Benchmark for TeO3 (R-3c)

### Band gap
| source | value | notes |
|---|---|---|
| revPBE | 1.20 eV | calculated |
| PBE | 1.16 eV | calculated |
| GW (G0W0@PBE) | 2.77 eV | calculated |
| AM05+SOC | 1.32 eV | calculated |
| PBEsol | 1.36 eV | calculated |
| mBJ | 2.67 eV | calculated |
| r²SCAN | 1.96 eV | calculated |
| HSE06+D3(BJ) | 2.77 eV | calculated |
| DD-RSH-CAM | 3.92 eV | calculated |
| LDA | 1.43 eV | calculated |
| GW (G0W0@PBEsol) | 2.43 eV | calculated |
| GW (G0W0@r²SCAN) | 3.36 eV | calculated |
| GW (G0W0@HSE06) | 3.84 eV | calculated |
| HSE06 | 2.93 eV | calculated |
| experiment | 3.25 eV | VF3-type rhombohedral (phase I, beta-TeO3), powder |
| experiment | 3.1 eV | optical gap, at an unstated temperature, by diffuse reflectance |

### Volume
| source | value | notes |
|---|---|---|
| HSE06 | 11.54 Å³/atom | calculated |
| PBE | 12.17 Å³/atom | calculated |
| MACE-MPA-0+D3(BJ) (machine-learned potential) | 11.81 Å³/atom | calculated |
| WC | 11.54 Å³/atom | calculated |
| OFR2 | 11.56 Å³/atom | calculated |
| r²SCAN+D4 | 11.34 Å³/atom | calculated |
| LAK | 11.64 Å³/atom | calculated |
| PET-MAD-S 1.6+D3(BJ) (machine-learned potential) | 11.4 Å³/atom | calculated |
| r²SCAN | 11.54 Å³/atom | calculated |
| LDA | 11.09 Å³/atom | calculated |
| PET-OMat-S+D3(BJ) (machine-learned potential) | 11.74 Å³/atom | calculated |
| AM05+SOC | 11.82 Å³/atom | calculated |
| PBEsol | 11.69 Å³/atom | calculated |
| SevenNet-l3i5 (machine-learned potential) | 12.15 Å³/atom | calculated |
| experiment | 11.35 Å³/atom | diffraction |
| experiment | 11.27 Å³/atom | diffraction |

### Entropy at 300 K
| source | value | notes |
|---|---|---|
| PET-OMAD-S (machine-learned potential) | 71.84 J/(K mol TeO3) | calculated |
| r²SCAN | 61.28 J/(K mol TeO3) | calculated |
| PBEsol | 66.64 J/(K mol TeO3) | calculated |
| experiment | 63.48 J/(mol K) | standard entropy, 298 K |

### Lattice constant a
| source | value | notes |
|---|---|---|
| r²SCAN | 4.936 Å | calculated |
| PBE | 5.05 Å | calculated |
| PBEsol | 4.965 Å | calculated |
| HSE06 | 4.959 Å | calculated |
| experiment | 4.908 Å | diffraction |
| experiment | 4.901 Å | powder X-ray diffraction |

### Lattice constant c
| source | value | notes |
|---|---|---|
| HSE06 | 13.01 Å | calculated |
| r²SCAN | 13.06 Å | calculated |
| PBE | 13.23 Å | calculated |
| PBEsol | 13.13 Å | calculated |
| experiment | 13.061 Å | diffraction |
| experiment | 13.022 Å | diffraction |
| experiment | 13.03 Å | powder X-ray diffraction |

### Density
| source | value | notes |
|---|---|---|
| r²SCAN+D4 | 6.4 g/cm³ | calculated |
| rev-vdW-DF2 | 6.21 g/cm³ | calculated |
| HSE06 | 6.32 g/cm³ | calculated |
| r²SCAN+U | 6.32 g/cm³ | calculated |
| r²SCAN+rVV10 | 6.42 g/cm³ | calculated |
| PBE | 5.988 g/cm³ | calculated |
| SCAN | 6.35 g/cm³ | calculated |
| r²SCAN | 6.32 g/cm³ | calculated |
| PBEsol | 6.241 g/cm³ | calculated |
| r²SCANh | 6.41 g/cm³ | calculated |
| experiment | 5.07 g/cm³ | - |